First-principles data

Within GW (G0W0 from PBE), stishovite (SiO₂) is found to have a calculated VBM–CBM gap of 8.17 eV. As measured, it has an optical gap of 8.75 eV (single crystal, 290 K, optical absorption threshold).